Computed values

formula  symmetry  case  functional  remark  result  experiment
monoclinic La2CuTe4  P2_1  -  HSE06  -  theoretical energy gap including spin-orbit interaction 0.00 eV  -
rhombohedral Cd4ZnSe5  R3m  hydrogen interstitial defect (H_i)  HSE06  further charges may be stable  (+1/-1) level relative to the valence band maximum 1.47 eV; (+1/-1) level's depth below the conduction band minimum 0.10 eV  -
Lu4HfN5  I4/mmm  (001) surface  r2SCAN  -  surface energy per unit area 1.36 J/m²  -
rhombohedral Na3In3IrO8  R-3m  -  HSE06  -  largest sphere-integrated Ir moment magnitude 0.55 Bohr magnetons  -
MgLaPd2  R-3m  (10-10) surface, 7.8 Å film  PBEsol  -  work function φ 3.21 eV  -
orthorhombic Ca4Mn2O7(100) surface  Cmce  terminated by 2 O over 2 Ca  r2SCAN+U  -  on-site magnetic moment μ of the outermost Mn atoms 3.09 Bohr magnetons  -
CaLa2Po4  P2/m  -  r2SCAN  -  enthalpy of formation -1.55 eV per atom  -
Rb2TiSb2Se6  C2/m  -  HSE06  -  theoretical bandgap 1.03 eV  -
triclinic Tl2Zn(H2P2O7)2·2H2O  P-1  -  r2SCAN+SOC  -  spin-splitting energy ΔE (VB) 0.00 meV; linear-in-k valence-band spin-splitting parameter 0.00 eV Å; conduction-electron spin splitting 0.00 meV; conduction-band spin-splitting coefficient α 0.00 eV Å  -
triclinic BaTi6O13  P-1  -  r2SCAN  -  mean atomic volume 11.5 A^3/atom  volume 11.44 Å³/atom (diffraction)
monoclinic Sc3In7  C2/m  -  r2SCAN  -  scandium 3d density of states at the Fermi energy per eV per scandium atom 0.97; indium 5s density of states at the Fermi energy per eV per indium atom 0.047; indium 5p density of states at the Fermi energy per eV per indium atom 0.24  -
monoclinic Sb4O5Br2  P2_1/c  n-type conduction  r2SCAN+SOC  -  Seebeck coefficient α for a doping density of 1e+18/cm³ at room temperature -475 μV/K; Seebeck coefficient α for a doping density of 1e+19/cm³ at room temperature -282 μV/K; Seebeck coefficient α for a doping density of 1e+20/cm³ at room temperature -126 μV/K; Seebeck coefficient α for a doping density of 1e+21/cm³ at room temperature -49 μV/K  -